First-principles data

We ran r2SCAN+rVV10 on C28H32CdO9 [C2] and found that its V_zz(Cd) is -4.82 ×10²¹ V/m² and its Cd-site field-gradient asymmetry parameter is 0.52.
When CsKTl2Te2 [P-3m1] is calculated with r2SCAN+rVV10, the energy offset between the first and second valence bands is 0.00 eV.
We ran DFT (PBEsol) on Heusler MnCo2Si and found that its formation energy per atom is -0.49 eV/atom. In the lab, it shows a formation enthalpy of -169 kJ/mol (at 298 K, by direct synthesis calorimetry).
When Nd2OSeF2 [P63/m] is calculated with r2SCAN shifted to the HSE06 gap, the n_∞ is 2.12, the high-frequency dielectric constant ε_∞ is 4.51, the refractive index at 589 nm is 2.20, the birefringence Δn at long wavelengths is 0.099, the optical anisotropy Δn (589 nm) is 0.121 and the Abbe value is 21.
When LaPdSb [F-43m] is calculated with DFT (PBEsol), the formation energy per atom is -1.12 eV/atom.
When NbCoRh [Ima2] is calculated with r2SCAN meta-GGA, the magnetization M is 0.00 μ_B/atom.
When a lead atom occupying a gallium lattice site (Pb_Ga) (site 2 of 2) in ordered In0.5Ga0.5Se [Pmm2] (substituted fraction x = 1/8) is calculated with HSE06+D3(BJ), the calculated max. energy gap near E_F is 0.413 eV and the calculated highest occupied to lowest unoccupied eigenvalue gap is 0.000 eV.
We ran r2SCAN shifted to the HSE06 gap with spin–orbit coupling on CsTlPb2Br6 [R3] and found that its calculated onset energy in excess of the band gap E_g is 0.06 eV, its E_onset (direct absorption, α = 10/μm) is 2.88 eV, its direct contribution to the absorption coefficient at 589 nm is 1.9 per μm and its η_max of an ideal 0.5 μm thick solar cell (direct transitions only) is 23.9 %.